DFT results

When tetragonal ordered Zr0.5Hf0.5C (P4/mmm) is calculated with PET-OMAD-S (machine-learned potential), the lowest zone-center optical phonon frequency (negative if imaginary) is 163.4 cm-1, the average linear thermal expansion coefficient at 300 K is 5.503 ppm/°C, the linear thermal expansion coefficient perpendicular to the c axis at 300 K is 5.470 ppm/°C, the α_c at 300 K is 5.568 ppm/°C, the overall Grueneisen parameter (T = 300 K) is 1.453 and the heat capacity at constant pressure (300 K) is 38.58 J/(mol K).

When cubic Pd6Li5P6 (Im-3m) is calculated with a learned potential, quasi-harmonic to first order, at constant pressure, on a structure that the potential relaxed and DFT didn't, the heat capacity at constant pressure at 300 K by a learned potential is 389 J/(mol K).

When rhombohedral ordered Ga0.5Al1.5O3 (R3) (temperature: 300) is calculated with self-consistent phonons (a learned potential corrected by r²SCAN, on DFT's structure as the potential relaxed it when warm), the vibrational free energy at 300 K from SCPH with an r2SCAN-corrected potential is 74.6 meV per atom, the SCPH vibrational entropy S_vib at 300 K (r2SCAN-corrected potential) is 58.5 J/(mol K) and the lowest temperature of dynamical stability from SCPH with an r2SCAN-corrected MLIP is 0.0 K.

We ran PET-OMAD-S (machine-learned potential) on hexagonal TiB2 and found that its lowest zone-center optical phonon frequency (negative if imaginary) is 503.1 cm-1, its average linear thermal expansion coefficient at 300 K is 5.743 ppm/°C, its linear thermal expansion coefficient perpendicular to the c axis at 300 K is 2.142 ppm/°C, its α_c at 300 K is 12.95 ppm/°C, its overall Grueneisen parameter (T = 300 K) is 1.415 and its heat capacity at constant pressure (300 K) is 44.46 J/(mol K). When TiB2 (P6/mmm) is measured, the linear thermal expansion coefficient is 8 10⁻⁶/K, the linear thermal expansion coefficient is 6.63 10⁻⁶/K (polycrystal, in the basal plane, 298 to 1023 K, high-temperature X-ray diffraction), the linear thermal expansion coefficient is 8.6 10⁻⁶/K (hexagonal, along c, 298 to 1273 K) and the heat capacity is 44.15 J/(mol K) (298.15 K).

We ran PET-OMAD-S (machine-learned potential) on tetragonal Al3Ag (I4/mmm) and found that its entropy at 298.15 K is 135.80 J/(mol K).

We ran DFT (PBEsol) on tetragonal ZnSrSbF (P4/nmm) and found that its lowest zone-center optical phonon frequency (negative if imaginary) is 42.18 cm-1, its average linear thermal expansion coefficient at 300 K is 17.70 ppm/°C, its overall Grueneisen parameter (T = 300 K) is 1.409, its heat capacity at constant pressure (300 K) is 97.36 J/(mol K) and its entropy at 298.15 K is 151.80 J/(mol K).

We ran PET-OMAD-S (machine-learned potential) on fergusonite NbLaO4 and found that its lowest zone-center optical phonon frequency (negative if imaginary) is 82.52 cm-1, its average linear thermal expansion coefficient at 300 K is 7.003 ppm/°C, its overall Grueneisen parameter (T = 300 K) is 1.021, its heat capacity at constant pressure (300 K) is 120.90 J/(mol K) and its entropy at 298.15 K is 137.58 J/(mol K). When it is measured, the linear thermal expansion coefficient is 14 10⁻⁶/K (298 to 777 K).

When Mg8Si3Ge (Pm-3m) is calculated with PET-OMAD-S (machine-learned potential), the average linear thermal expansion coefficient at 300 K is 14.10 ppm/°C, the overall Grueneisen parameter (T = 300 K) is 1.235, the heat capacity at constant pressure (300 K) is 276.7 J/(mol K) and the entropy at 298.15 K is 323.2 J/(mol K).

When orthorhombic MgTb2BaO5 (Immm) is calculated with a learned potential, quasi-harmonic to first order, at constant pressure, on a structure that the potential relaxed and DFT didn't, the heat capacity at constant pressure at 300 K by a learned potential is 190.8 J/(mol K).

We ran PBEsol, quasi-harmonic to first order, at constant pressure on tetragonal PaPrB4C4 (P4/m) and found that its C_p at 300 K (PBEsol) is 150 J/(mol K).

When P-AlTi3C is calculated with PET-OMAD-S (machine-learned potential), the lowest zone-center optical phonon frequency (negative if imaginary) is 249.6 cm-1, the average linear thermal expansion coefficient at 300 K is 5.828 ppm/°C, the overall Grueneisen parameter (T = 300 K) is 1.097, the heat capacity at constant pressure (300 K) is 101.85 J/(mol K) and the entropy at 298.15 K is 104.10 J/(mol K).

When CaPd2As2 (I4/mmm) is calculated with PBEsol with the coupling to phonons, the linear specific heat coefficient is 6.53 mJ/(mol K²). In the lab, it shows a Sommerfeld coefficient of 6.5 mJ/(mol K²) (from 0.45 to 4.5 K, from the normal-state heat capacity, on a single crystal).

We ran DFT (PBEsol) on tetragonal AlGa2InAs4 (I-42m) and found that its lowest zone-center optical phonon frequency (negative if imaginary) is 64.96 cm-1, its average linear thermal expansion coefficient at 300 K is 5.009 ppm/°C, its overall Grueneisen parameter (T = 300 K) is 0.620, its heat capacity at constant pressure (300 K) is 185.36 J/(mol K) and its entropy at 298.15 K is 268.08 J/(mol K).

We ran PET-OMAD-S (machine-learned potential) on rock-salt ScSb (Fm-3m) and found that its average linear thermal expansion coefficient at 300 K is 13.38 ppm/°C, its overall Grueneisen parameter (T = 300 K) is 1.692, its heat capacity at constant pressure (300 K) is 48.44 J/(mol K) and its entropy at 298.15 K is 71.32 J/(mol K).

We ran PBEsol, harmonic on Sr2Y4As3 (P-3m1) (element: Sr) and found that its top-to-bottom frequency ratio of the lowest-lying gap in the PBEsol phonon spectrum (1 when there is no gap) is 1.04, its harmonic ZPVE at the GGA-PBEsol level is 24.8 meV per atom, its vibrational contribution to the entropy at T = 298 K from DFT-PBEsol is 351.9 J/(mol K), its isochoric heat capacity at T = 298 K from harmonic lattice dynamics (DFT-PBEsol) is 216.0 J/(mol K), its mean vibration frequency ⟨ω⟩ of strontium atoms with the PBEsol functional is 76 cm-1 and its PBEsol rms displacement of Sr along one axis at 298 K is 0.138 Å.

We ran r²SCAN+rVV10, harmonic, at constant volume on tetragonal MgTlLiTe2 (I-4m2) (element: Tl) and found that its harmonic phonon specific heat C_ph at 298 K using the r2SCAN functional is 117.0 J/(mol K).

We ran PBEsol, harmonic on rhombohedral PtCoO2 (R-3m) (element: Pt) and found that its top-to-bottom frequency ratio of the lowest-lying gap in the PBEsol phonon spectrum (1 when there is no gap) is 1.13, its harmonic ZPVE at the GGA-PBEsol level is 77.2 meV per atom, its vibrational contribution to the entropy at T = 298 K from DFT-PBEsol is 67.2 J/(mol K), its mean vibration frequency ⟨ω⟩ of platinum atoms with the PBEsol functional is 147 cm-1, its PBEsol average force constant of platinum is 313 N/m and its PBEsol rms displacement of Pt along one axis at 0 K is 0.0261 Å.

When tetragonal Pb5Au2Tb (P4/nmm) is calculated with PBEsol, harmonic, at constant volume, the isochoric heat capacity at T = 298 K from harmonic lattice dynamics (DFT-PBEsol) is 197.6 J/(mol K).

We ran PET-OMAD-S (machine-learned potential) on C40 TaSi2 (P6222) and found that its lowest zone-center optical phonon frequency (negative if imaginary) is 116.5 cm-1, its average linear thermal expansion coefficient at 300 K is 7.670 ppm/°C, its overall Grueneisen parameter (T = 300 K) is 1.616, its heat capacity at constant pressure (300 K) is 66.33 J/(mol K) and its entropy at 298.15 K is 71.79 J/(mol K). Measurements on it find a linear thermal expansion coefficient of 8.9 10⁻⁶/K (293 to 1273 K), a heat capacity of 65.34 J/(mol K) (298.15 K) and a standard entropy of 75.27 J/(mol K) (298 K).

When trigonal ordered Mg0.5Cd0.5S (P3m1) is calculated with DFT (PBEsol), the lowest zone-center optical phonon frequency (negative if imaginary) is 59.42 cm-1, the average linear thermal expansion coefficient at 300 K is 3.575 ppm/°C, the linear thermal expansion coefficient perpendicular to the c axis at 300 K is 4.468 ppm/°C, the α_c at 300 K is 1.787 ppm/°C, the overall Grueneisen parameter (T = 300 K) is 0.404 and the heat capacity at constant pressure (300 K) is 45.20 J/(mol K).

When HgZn2Se2Te (P3m1) is calculated with DFT (PBEsol), the lowest zone-center optical phonon frequency (negative if imaginary) is 26.15 cm-1, the average linear thermal expansion coefficient at 300 K is 6.084 ppm/°C, the overall Grueneisen parameter (T = 300 K) is 0.652, the heat capacity at constant pressure (300 K) is 144.60 J/(mol K) and the entropy at 298.15 K is 255.42 J/(mol K).

We ran PBEsol, quasi-harmonic to first order, at constant pressure on orthorhombic Al2NiCe (Cmcm) and found that its C_p at 300 K (PBEsol) is 96.8 J/(mol K).

When rock-salt SrO (Fm-3m) is calculated with DFT (PBEsol), the average linear thermal expansion coefficient at 300 K is 12.79 ppm/°C, the overall Grueneisen parameter (T = 300 K) is 1.639, the heat capacity at constant pressure (300 K) is 45.74 J/(mol K) and the entropy at 298.15 K is 54.66 J/(mol K). As measured, it has a linear thermal expansion coefficient of 13.53 10⁻⁶/K (cubic, 298 to 1273 K), a Grüneisen parameter of 1.733 (rock salt, 296 K, thermodynamic, from expansion, bulk modulus and heat capacity), a heat capacity of 45 J/(mol K) (298 K) and a standard entropy of 54.4 J/(mol K) (298.15 K, evaluated compilation).

When K5GdO4 (Pmmn) is calculated with a learned potential, harmonic, on a structure that the potential relaxed and DFT didn't, the MLIP ratio of the top to the bottom of the first phonon gap (1 if gapless) is 1.24, the E_ZP (ML potential) is 37.6 meV per atom and the S_vib (298 K, MLIP) is 317 J/(mol K).